Computed values

crystal; space group; method; result; measured
La4N2S3; C2/c, monoclinic; r²SCAN; "vibrational contribution to the entropy at 50 K 29.7 J/(mol K); vibrational contribution to the entropy at 100 K 93.6 J/(mol K); vibrational contribution to the entropy at 200 K 201.6 J/(mol K); vibrational contribution to the entropy at 298 K 278.1 J/(mol K); vibrational contribution to the entropy at 600 K 426.6 J/(mol K); vibrational contribution to the entropy at 1000 K 539.1 J/(mol K)"; -
Cr2S3 (dichromium trisulfide); P-31c, trigonal; r²SCAN; "C_v(50 K) 13.5 J/(mol K); C_v(100 K) 49.5 J/(mol K); C_v(200 K) 93.5 J/(mol K); C_v(298 K) 109.0 J/(mol K); C_v(600 K) 120.5 J/(mol K); C_v(1000 K) 123.0 J/(mol K)"; -
Nb2Ni9Pd; P4/mmm, tetragonal; r²SCAN; "E_hull 84 meV/atom; energy of cohesion 5.05 eV atom⁻¹; electronic density of states at the Fermi level N(E_F) 0.43 per eV per atom; band-structure Sommerfeld coefficient γ_band 12.2 mJ/(mol K²); density 9.53 g/cc"; -
ScVCoB6; Pbam, orthorhombic; r2SCAN, harmonic; "r2SCAN first phonon gap ω_top/ω_bottom (no gap = 1) 1.08; r2SCAN-calculated energy of zero-point motion 96.7 meV/atom; lattice vibrational entropy (r2SCAN, T = 298 K) 99.9 J/(mol K)"; -
YAgSe2; P-421m, tetragonal; r²SCAN; "C_v(50 K) 44.8 J/(mol K); C_v(100 K) 76.8 J/(mol K); C_v(200 K) 92.8 J/(mol K); C_v(298 K) 96.4 J/(mol K); C_v(600 K) 98.8 J/(mol K); C_v(1000 K) 99.6 J/(mol K)"; -
MgNi2Al; P4/mmm; r²SCAN; "E_hull 15 meV/atom; energy of cohesion 4.07 eV atom⁻¹; electronic density of states at the Fermi level N(E_F) 0.54 per eV per atom; band-structure Sommerfeld coefficient γ_band 5.12 mJ/(mol K²); density 5.50 g/cc"; -
ZrV2Te6; C2/m, monoclinic; PBEsol+DMFT; Sommerfeld coefficient γ 76.401 mJ/(mol K²); -
CaLaPt2; Amm2, orthorhombic; r²SCAN; "E_hull 0.0 meV/atom; energy of cohesion 5.49 eV atom⁻¹; electronic density of states at the Fermi level N(E_F) 0.48 per eV per atom; band-structure Sommerfeld coefficient γ_band 4.48 mJ/(mol K²); density 9.83 g/cc; ΔH_f (incl. SOC) -1.096 eV atom⁻¹"; -
Ca2Ni4InSn3; P-4m2, tetragonal; r²SCAN; "E_hull 32 meV/atom; energy of cohesion 3.87 eV atom⁻¹; electronic density of states at the Fermi level N(E_F) 0.59 per eV per atom; band-structure Sommerfeld coefficient γ_band 13.8 mJ/(mol K²); density 6.62 g/cc; ΔH_f (incl. SOC) -0.378 eV atom⁻¹"; -
Mg6GeO8; Fm-3m, cubic; r²SCAN; "vibrational contribution to the entropy at 50 K 3 J/(mol K); vibrational contribution to the entropy at 100 K 24 J/(mol K); vibrational contribution to the entropy at 200 K 111 J/(mol K); vibrational contribution to the entropy at 298 K 204 J/(mol K); vibrational contribution to the entropy at 600 K 423 J/(mol K); vibrational contribution to the entropy at 1000 K 604 J/(mol K)"; -
CaY5; P-62m, hexagonal; r²SCAN; "E_hull 39 meV/atom; energy of cohesion 3.74 eV atom⁻¹; electronic density of states at the Fermi level N(E_F) 0.67 per eV per atom; band-structure Sommerfeld coefficient γ_band 9.48 mJ/(mol K²); density 3.89 g/cc"; -
PtCu14Zn; Amm2, orthorhombic; r²SCAN; "E_hull 22 meV/atom; energy of cohesion 3.92 eV atom⁻¹; electronic density of states at the Fermi level N(E_F) 0.26 per eV per atom; band-structure Sommerfeld coefficient γ_band 9.6 mJ/(mol K²); density 10.06 g/cc; ΔH_f (incl. SOC) -0.059 eV atom⁻¹"; -
Sc4Mg5In; C2/m, monoclinic; r²SCAN; "E_hull 16 meV/atom; energy of cohesion 2.86 eV atom⁻¹; electronic density of states at the Fermi level N(E_F) 0.67 per eV per atom; band-structure Sommerfeld coefficient γ_band 15.9 mJ/(mol K²); density 3.04 g/cc"; -
NiIrGe; Pnma, orthorhombic; r²SCAN; "E_hull 71 meV/atom; energy of cohesion 5.40 eV atom⁻¹; electronic density of states at the Fermi level N(E_F) 0.61 per eV per atom; band-structure Sommerfeld coefficient γ_band 4.32 mJ/(mol K²); density 13.74 g/cc; ΔH_f (incl. SOC) -0.174 eV atom⁻¹"; -
IrTe2 (iridium ditelluride); C2/m, monoclinic; r²SCAN; "E_hull 0.0 meV/atom; energy of cohesion 4.23 eV atom⁻¹; electronic density of states at the Fermi level N(E_F) 0.17 per eV per atom; band-structure Sommerfeld coefficient γ_band 1.23 mJ/(mol K²); density 10.21 g/cc; ΔH_f (incl. SOC) -0.321 eV atom⁻¹"; "Sommerfeld coefficient 1.8 mJ/(mol K²) (at low temperatures, from the heat capacity, on a polycrystal); IrTe2 (P-3m1): density 10.3 g/cm³ (X-ray density)"
ScRhPtZn; F-43m, cubic; PBEsol+DMFT; Sommerfeld coefficient γ 4.992 mJ/(mol K²); -
Co4Al3Si; P4/mmm, tetragonal; PBEsol+DMFT; Sommerfeld coefficient γ 23.448 mJ/(mol K²); -
Sc6Al2O; Fm-3m; r²SCAN; "E_hull 40 meV/atom; energy of cohesion 4.76 eV atom⁻¹; electronic density of states at the Fermi level N(E_F) 0.82 per eV per atom; band-structure Sommerfeld coefficient γ_band 17.46 mJ/(mol K²); density 3.28 g/cc"; -
La3Si6N11; P4bm, tetragonal; r²SCAN; "vibrational contribution to the entropy at 50 K 16 J/(mol K); vibrational contribution to the entropy at 100 K 62 J/(mol K); vibrational contribution to the entropy at 200 K 174 J/(mol K); vibrational contribution to the entropy at 298 K 282 J/(mol K); vibrational contribution to the entropy at 600 K 546 J/(mol K); vibrational contribution to the entropy at 1000 K 778 J/(mol K)"; -
GaZr2Te4; P2/m, monoclinic; r2SCAN+rVV10; "E_hull 111 meV/atom; energy of cohesion 4.39 eV atom⁻¹; electronic density of states at the Fermi level N(E_F) 0.40 per eV per atom; band-structure Sommerfeld coefficient γ_band 6.58 mJ/(mol K²); density 5.88 g/cc; ΔH_f (incl. SOC) -0.807 eV atom⁻¹"; -
ZrRu7; Fm-3m, cubic; PBEsol+DMFT; Sommerfeld coefficient γ 25.920 mJ/(mol K²); -
AlAsO4 (aluminium arsenate); I-4, tetragonal; a learned potential, harmonic, on a structure that the potential relaxed and DFT didn't; "upper edge divided by lower edge of the lowest-frequency gap in the phonon spectrum computed with a machine-learning force field (1 without a gap) 1.03; MLIP zero-point energy E_ZPE 89.1 meV/atom; harmonic lattice entropy at 298 K from ML force field phonons 103.8 J/(mol K)"; -
Mn3AlC; Pm-3m, cubic; r²SCAN; "C_v(50 K) 17.0 J/(mol K); C_v(100 K) 53.0 J/(mol K); C_v(200 K) 88.5 J/(mol K); C_v(298 K) 103.5 J/(mol K); C_v(600 K) 118.0 J/(mol K); C_v(1000 K) 122.0 J/(mol K)"; heat capacity 124.4 J/(mol K) (305.15 K)
Y4Te3S; Cmmm, orthorhombic; r2SCAN+rVV10; "E_hull 54 meV/atom; energy of cohesion 5.22 eV atom⁻¹; electronic density of states at the Fermi level N(E_F) 0.37 per eV per atom; band-structure Sommerfeld coefficient γ_band 7.04 mJ/(mol K²); density 5.92 g/cc; ΔH_f (incl. SOC) -1.720 eV atom⁻¹"; -